Simulation summary

r2SCAN with HSE06 band edges predicts that a native Co interstitial (Co(i)) in orthorhombic perovskite YCoO3 (remark: further charges may be stable) has a number of unpaired electrons in the +3 charge state of 0.00, a number of unpaired electrons in the +2 charge state of 3 and a number of unpaired electrons in the +1 charge state of 4.
r²SCAN gives Ti5Rh6In (#10) an electronic DOS at the Fermi energy of 0.48 per eV per atom.
HSE gives BaTeS3 (#11) a computed minimum direct energy gap of 2.43 eV and a computed Eg^SOC of 2.42 eV.
HSE gives Bi2MoO6 (Aea2) (remark: without LO-TO splitting) a highest phonon wavenumber at q = 0 (without LO–TO splitting) of 983 cm^-1. In experiments on Bi2MoO6 (gamma, Pca21), the highest zone-centre phonon is 853 cm⁻¹ (powder, Raman).
r2SCAN+U predicts that TbCoO3 (#62) (calculated at 600 K) has a lattice thermal conductivity (κl) along [100] of 4.5 W/mK, a lattice thermal conductivity κl in the b direction of 4.7 W/mK and a LTC along the c-axis of 4.7 W/mK.
r²SCAN predicts that the half-Heusler MgCuBi(1 0 0) surface (outermost layer a half-occupied layer of Cu, subsurface MgBi) has a vacuum work function of 4.04 eV.
r2SCAN+rVV10 gives Cs2Pb3Br8 (#12) a computed minimum direct energy gap of 3.42 eV and a computed Eg^SOC of 2.91 eV.
r2SCAN+U predicts that TiVO3 (R3c) has a G of 83 GPa and a Young modulus of 217 GPa.
r2SCAN+rVV10 gives CrMoS4 (P-6m2) a mean atomic volume of 17.7 Å^3/atom.
r2SCAN+rVV10 gives VMo3Se8 (#187) a bulk modulus of 48 GPa.
r2SCAN+rVV10 predicts that C12H18O2S (#2) has an E_hull of 170 meV per atom, a crystal binding energy relative to isolated atoms of 4.50 eV/atom and a density of 1.39 g cm⁻³.
r²SCAN predicts that La2NiPt3Al4 (#115) has a 5d-projected electron count per La site in the occupied bands of 2.1, an occupied La 5d band center relative to the Fermi level of -2.64 eV, a 4f-projected electron count per La site in the occupied bands of 0.2, an occupied La 4f band center relative to the Fermi level of -2.09 eV, a 3d-projected electron count per Ni site in the occupied bands of 8.9 and an occupied Ni 3d band center relative to the Fermi level of -1.80 eV.